Simulation summary

C16H30Si2 in P-1, at 1.5 GPa | r2SCAN+D3(BJ) (remark: doubtful: two programs disagree under rVV10) | lattice constant b 8.425 Å | change in volume -11.23 %; vs expt.: C16H30Si2 (P-1): a = 6.363, b = 8.963, c = 9.157 Å (single crystal, 178 K, single-crystal X-ray diffraction, on the paper's own axes)